* AgGaIn$_5$ [#15]: r2SCAN heat of formation 0.0 eV per atom
* Ba3Zn8 [Immm]: r2SCAN heat of formation -0.2 eV per atom
* Al4As3Sb [P-4m2]: LDA (remark: doubtful: it includes the strain energy of another functional's geometry) heat of formation -0.4 eV per atom
* CoCrGaNi [#216]: r2SCAN heat of formation -0.2 eV per atom
* As$_2$In$_2$ORb$_2$ [#12]: MS2 (remark: doubtful: it includes the strain energy of another functional's geometry) heat of formation -0.8 eV per atom
* AlN$_2$Ti$_3$ MAX phase: r2SCAN heat of formation -1.5 eV per atom
* MoNb$_3$ [#63]: HSE06 (remark: doubtful: it includes the strain energy of another functional's geometry) heat of formation -0.1 eV per atom
* Al$_6$CoNbW [#3]: PBEsol heat of formation -0.2 eV per atom
* Ni$_9$Pt$_2$W [#12]: r2SCAN heat of formation -0.1 eV per atom
* LaPdTl [#189]: r2SCAN heat of formation -0.8 eV per atom
* MoS$_{0.733}$Te$_{1.267}$ [#194], random alloy: r2SCAN+rVV10 heat of formation -0.5 eV per atom
* GaCl3 [C2/m]: revTPSS heat of formation -1.1 eV per atom; vs experiment: formation enthalpy -525 kJ/mol (298 K, thermochemical tables)
* F$_6$TiV [#225]: r2SCAN heat of formation -3.5 eV per atom
* Cu$_2$Nb [#227]: PBEsol heat of formation 0.1 eV per atom
* CaAl2Si2O7(OH)2·H2O [Cmcm]: optB86b-vdW heat of formation -2.5 eV per atom; vs experiment: formation enthalpy -4879.1 kJ/mol for CaAl2Si2O7(OH)2(H2O) (lawsonite, 298.15 K)
* aluminum nitride [#194]: LDA heat of formation -1.7 eV per atom; vs experiment: AlN (hexagonal, P63mc): formation enthalpy -318.6 kJ/mol
* C$_2$O$_6$SbTl [#15]: r2SCAN+rVV10 heat of formation -1.3 eV per atom
* K5PuF9 [Cmc21]: r2SCAN+U heat of formation -3.3 eV per atom
* tetragonal Br$_5$CsPb$_2$ [#140]: PBE0 heat of formation -1.3 eV per atom
* LiTlThTe3 [Cmcm]: r2SCAN+rVV10 heat of formation -1.1 eV per atom
* Y3Co2Pt [P4/mmm]: r2SCAN heat of formation -0.5 eV per atom
* wolframite-type manganese tungstate: PBEsol heat of formation -2.0 eV per atom; vs experiment: formation enthalpy -1305 kJ/mol (monoclinic, 298 K)
* CoFeSi$_2$Y [#119]: r2SCAN heat of formation -0.7 eV per atom
* Ga$_3$PtY$_2$ [#8]: r2SCAN heat of formation -1.0 eV per atom